Calculated properties

formula; space group; system; theory; remark; result; measured
K₃Rh₃NpS₈; R3̄m, no. 166; -; r2SCAN meta-GGA; -; conduction-band effective mass 0.61 m₀; -
ilmenite zinc tin trioxide; -; +3.6% [0001] uniaxial strain, lateral dimensions fixed; WC; -; lowest ω_opt(Γ) (< 0 if imaginary) 115.3 cm^-1; -
wurtz-kesterite Ag₂ZnSiS₄; -; -; r²SCANh; -; "calculated lowest direct bandgap 3.06 eV; calculated band gap in the presence of spin-orbit coupling 2.93 eV; volumetric mass density 4.35 g/cc; decomposition energy (negative if stable) -18 meV/atom"; optical gap 3.28 eV (at an unstated temperature, by diffuse reflectance spectroscopy), density 4.366 g/cm³ (monoclinic, calculated from X-ray cell)
Sr₁₁Bi₁₀; I4/mmm, no. 139; -; r²SCAN+rVV10; -; "bismuth 6s occupation number per atom 1.8; normalized first moment of the occupied Bi 6s projected density of states about EF -10.28 eV; bismuth 6p occupation number per atom 4.4; normalized first moment of the occupied Bi 6p projected density of states about EF -1.74 eV"; -
BaYSi₂; Cmcm, no. 63; -; r2SCAN meta-GGA; -; "average net Bader charge per Ba atom 1.00 e; average net Bader charge per Y atom 1.37 e; average net Bader charge per Si atom -1.19 e"; -
CuHg₂AlS₄; I4̄, no. 82; -; r²SCAN+SOC; The undoped crystal's own electrons and holes change the coefficient by 10 μV/K or more up to 10¹⁹ per cm³ at 600 K and up to 10²⁰ at 900 K, and the second set's often at heavier doping and lower temperature too. Those values, of which some even have their sign reversed, hang on the gap, and on giving electrons and holes the same relaxation time. r2SCAN usually makes a gap too narrow. HSE06 gives these bands a gap of 1.33 eV; "σaa/τ at zero doping and T = 300 K 0.00020 ×10¹⁸ per Ω m s; σaa/τ at zero doping and T = 600 K 0.065 ×10¹⁸ per Ω m s; σaa/τ at zero doping and T = 900 K 0.56 ×10¹⁸ per Ω m s; c-axis electrical conductivity per relaxation time σ/τ of the undoped material at room temperature 0.00016 ×10¹⁸ per Ω m s; c-axis electrical conductivity per relaxation time σ/τ of the undoped material at 600 K 0.053 ×10¹⁸ per Ω m s; c-axis electrical conductivity per relaxation time σ/τ of the undoped material at 900 K 0.45 ×10¹⁸ per Ω m s"; -
Bi₂S₃ (bismuth sulphide); C2/m, no. 12; -; r²SCAN+rVV10; -; "bismuth 6s occupation number per atom 2.0; centre of gravity of the occupied Bi 6s states with respect to the top of the valence band -10.14 eV; bismuth 6p occupation number per atom 2.2; sulfur 3p occupation number per atom 4.7; centre of gravity of the occupied S 3p states with respect to the top of the valence band -2.38 eV"; -
Y2ScRhGa3Sn2; Amm2; -; r2SCAN meta-GGA; -; "zz component of the Rh electric-field-gradient tensor in its principal axis system -2.53 ×10²¹ V/m²; asymmetry parameter of the electric field gradient at Rh 0.62; zz component of the Sn electric-field-gradient tensor in its principal axis system -16.6 ×10²¹ V/m²; asymmetry parameter of the electric field gradient at Sn 0.07"; -
La₂RuRh₃As₄; P4̄m2, no. 115; -; r2SCAN meta-GGA; -; "closest Rh–As contact distance 2.45 Å; closest Ru–As contact distance 2.53 Å; closest La–As contact distance 3.23 Å"; -
CuTi₂O₂(PO₄)₂; P2₁/c, no. 14; (101̄) face, outermost layer TiO₂, subsurface O, from the bulk band edges; r2SCAN meta-GGA; -; surface EA 5.70 eV; -
Ga₄CO₄; Cmc2₁, no. 36; -; HSE06 hybrid DFT; -; "calculated lowest direct bandgap 4.20 eV; calculated band gap in the presence of spin-orbit coupling 4.20 eV"; -
Rb₂LiRhH₆; P3̄m1, no. 164; -; r2SCAN meta-GGA; -; "average volume of rubidium atoms by Bader partitioning 29.7 Å^3; average volume of lithium atoms by Bader partitioning 3.5 Å^3; average volume of rhodium atoms by Bader partitioning 18.0 Å^3; average volume of hydrogen atoms by Bader partitioning 11.7 Å^3"; -
LiBeP; P4/nmm, no. 129; (100) face, outermost layer LiBeP, subsurface LiBeP; r2SCAN meta-GGA; -; "outward relaxation of surface Li atoms relative to the slab center -0.13 Å; outward relaxation of surface Be atoms relative to the slab center -0.25 Å; outward relaxation of surface P atoms relative to the slab center 0.03 Å"; -
Rh₃InSnS₂; R3̄m, no. 166; -; r2SCAN meta-GGA; -; "shear modulus of elasticity 59.9 GPa; elastic modulus 154 GPa; Poisson's coefficient ν 0.28; volumetric mass density 8.09 g/cc; K 118 GPa; universal anisotropy 0.09"; -
SrSbS₂I; P2₁/m, no. 11; -; r²SCAN+rVV10; -; "E_above_hull 31 meV/atom; cohesive energy per atom 3.70 eV/atom; volumetric mass density 4.00 g/cc; formation energy with SOC -1.219 eV/atom"; -
Rh2HfAl; I4/mmm; -; r2SCAN meta-GGA; -; "rhodium 4d occupation number per atom 8.3; normalized first moment of the occupied Rh 4d projected density of states about EF -3.34 eV; hafnium 5d occupation number per atom 2.9; normalized first moment of the occupied Hf 5d projected density of states about EF -3.57 eV; aluminum 3p occupation number per atom 2.2; normalized first moment of the occupied Al 3p projected density of states about EF -3.87 eV"; -